DFT results

| formula | space group | system | theory | remark | result | experiment |
|---|---|---|---|---|---|---|
| YP | Fm-3m | - | AM05 | - | density of states within about 0.2 eV of the Fermi level 0.116 states/eV per atom | - |
| SnSe containing 10^18.9 Na atoms/cm³, grown at 400 °C and anion richness 1 (0 = anion-poor, 1 = anion-rich) | - | - | HSE (33% exact exchange) defect energies in mass action | in holes, at the solubility limit | log10 of the doping limit per cm³ 19.25 | - |
| ordered Mg0.75Zn0.25O | Pm-3m | - | DFT-HSE06 | - | theoretical band gap 3.92 eV | - |
| InBiSe | R-3m | - | r2SCAN+rVV10 | - | volume 32.7 Å³/atom | - |
| NaAuC2N2 | R-3m | - | DFT-r2SCAN | - | volume 16.8 Å³/atom | - |
| ordered GaP0.5As0.5 | P3m1 | keeping the Al2PAs lattice | HSE06@PBE | - | theoretical smallest direct gap 1.534 eV | GaP0.5As0.5 (alloy, F-43m): smallest direct gap = 2.04 eV (polycrystal, 1e+17 carriers per cm³, 300 K, electroreflectance) |
| Ir2RhCoFe2 | P-3m1 | - | DFT-r2SCAN | - | largest atomic moment 3.36 μB; magnetisation 1.73 T; size of the spin polarisation at Fermi level 70 %; lead of parallel spins over the best other order 21 meV per magnetic atom | - |
| CuY | Pm-3m | - | DFT-PBEsol | - | elastic constant C44 40.28 GPa; Drude plasma energy (mean over directions) 5.243 eV; resistivity times mean free path, ρλ (mean over directions) 11.09 10⁻¹⁶ Ω m²; Poisson's ratio (Hill average) 0.292; longitudinal speed of sound in a polycrystal 4.526 km/s; transverse speed of sound in a polycrystal 2.454 km/s | C44 = 32.3 GPa (300 K, experiment quoted from Morris et al. 2004), Poisson's ratio = 0.3 (from measured elastic constants) |
| YPdGa2 | Cmcm | - | DFT-r2SCAN | - | mean absorption of a small sphere in water from 700 to 1350 nm 5.7 μm² per μm³; mean absorption of a small sphere in water from 400 to 700 nm 17.7 μm² per μm³ | - |
| CaNiO3 | P63mc | - | DFT-r2SCAN | - | formation energy -1.87 eV/atom | - |
| AlCoRhNb | P4mm | - | DFT-PBEsol | - | lowest optical phonon at the zone centre (negative if imaginary) 148.2 cm⁻¹ | - |
| BiKO2 | C2/c | - | r2SCAN+rVV10 | - | net magnetic moment 0.00 μB/atom | - |